DFT results

Q: What does DFT (r2SCAN) give for SnNiCe in Pnma, orthorhombic?
A: The elastic constant C11 is 118 GPa, the elastic constant C12 is 37.6 GPa, the elastic constant C13 is 64.2 GPa, the elastic constant C22 is 125 GPa, the elastic constant C23 is 66.1 GPa and the elastic constant C33 is 78.0 GPa.

Q: What does r²SCAN+U and HSE06 give for TiFe₂Ca₃O₈ in P2₁, monoclinic?
A: The elastic constant C46 is -0.4 GPa.

Q: What does HSE06 + spin-orbit coupling give for hole carriers in MgP₂ in P4₃2₁2, tetragonal?
A: The thermopower at 900 K for a doping level of 1e+18 cm⁻³ is 777 uV/K, the thermopower at 900 K for a doping level of 1e+19 cm⁻³ is 578 uV/K, the thermopower at 900 K for a doping level of 1e+20 cm⁻³ is 380 uV/K and the thermopower at 900 K for a doping level of 1e+21 cm⁻³ is 186 uV/K.

Task: estimate the r²SCAN+rVV10 result for iron(II,III) oxide (100) [Fd3̄m] grown on barium titanate (100) [P4mm] (remark: this method failed a lab check: work of separation).
Answer: work of separation 2.12 J/m²

Q: What does optB88-vdW give for C₂₀H₁₇ClN₂O₄ in P1, triclinic?
A: The theoretical bandgap energy is 3.15 eV.

Task: estimate the DFT (r2SCAN) result for ε-InAu₃.
Answer: single-axis rms displacement u_rms (Au, 0 K) 0.041 Å and single-axis rms displacement u_rms (In, 0 K) 0.042 Å

Task: estimate the DFT (r2SCAN) result for Hf2GaAl in I41md.
Answer: D_calc 10.01 g/cc, E_coh per atom 5.29 eV/atom and total DOS at the Fermi energy 0.431 per eV per atom

Q: What does DFT (r2SCAN) give for La3Cu4Ga2 in C2/m?
A: The formation energy is -0.37 eV/atom.

Q: What does DFT (r2SCAN) give for BaCaPd2In2 in P-3m1?
A: The interband ε2 at 3 eV is 6.3 and the interband ε2 at 5 eV is 3.6.

Task: estimate the DFT (r2SCAN) result for Zn₃(HPO₄)(SeO₃)₂·H₂O in P1̄, triclinic.
Answer: B/G 2.36, speed of sound (longitudinal) 4.78 km s⁻¹, transverse wave speed cT 2.49 km s⁻¹, average sound velocity 2.78 km s⁻¹, Debye characteristic temperature 366 K and minimum lattice contribution to the thermal conductivity 1.1 W/m·K

Task: estimate the r²SCAN + spin-orbit coupling result for Ni₁₄MoW in P4/mmm, tetragonal.
Answer: spin-only magnetisation 0.21 T

Task: estimate the DFT (r2SCAN) result for NdMnSi in P4/nmm.
Answer: D_calc 6.00 g/cc and energy above the convex hull of competing phases -57 meV/atom

Q: What does optB86b-vdW give for W₂ZrTa₃ in P4/mmm, tetragonal?
A: The D(E) averaged from about 0.2 eV below to about 0.2 eV above EF is 0.985 states/eV per atom.

Q: What does DFT (r2SCAN) give for GaLi₃K₂O₄ in P2₁/c, monoclinic?
A: The valence-band separation Ev1 − Ev2 is 0.00 eV.

Q: What does DFT (r2SCAN) give for Ir₄BaS₈ in C2/m, monoclinic?
A: The formation energy is -0.84 eV/atom.

Q: What does r²SCAN with HSE06 band edges give for rhenium/4H-SiC(0001̄) (remark: this method failed its lab check)?
A: The φBn is 1.26 eV and the φBp is 1.88 eV.
In experiments on Re on SiC (6H), the Schottky barrier for electrons is 0.8 eV (single crystal, (0001) face, 298 K, n-type, Si-face, XPS).

Task: estimate the DFT (r2SCAN) result for B3 magnesium oxide.
Answer: mean atomic volume 11.9 Å³ per atom
In experiments on MgO (Fm-3m), the volume is 9.33 Å³/atom (298 K, diffraction).

Task: estimate the DFT (r2SCAN) result for W₂Zn₂SrBa₃O₁₂ in R3m, rhombohedral.
Answer: mh* (ab plane) 0.93 m0 and hole mass parallel to the c-axis 0.94 m0

Task: estimate the r²SCAN+U result for CrGeSbO₆ in P4₂nm, tetragonal (remark: without LO-TO splitting).
Answer: top zone-centre optical mode 809 cm^-1

Q: What does DFT (r2SCAN) give for the (001) surface plane of chromium tetraboride (CrB₄) in Pnnm, orthorhombic (5.7 Å thick)?
A: The specific surface energy is 3.27 J/m².

Task: estimate the DFT (PBEsol) result for SnCuAu₂ in Pm, monoclinic.
Answer: D_calc 13.39 g/cc, average nearest-neighbour interatomic distance 2.725 Å, a-axis length 3.137 Å, b-axis length 4.152 Å, length of lattice vector c 5.488 Å and β (conventional cell) 90.33 degrees

Q: What does hybrid DFT (HSE06) give for Pb5S4Te in C2/m?
A: The mean atomic volume is 28.1 Å³ per atom.

Task: estimate the DFT (r2SCAN) result for GeTa₂O₆ in Cc, monoclinic.
Answer: specific heat c at T = 300 K 0.326 J/(g K)

Task: estimate the DFT (PBEsol) result for AlGaAsSb in P3m1, trigonal.
Answer: mean atomic volume 25.7 Å³ per atom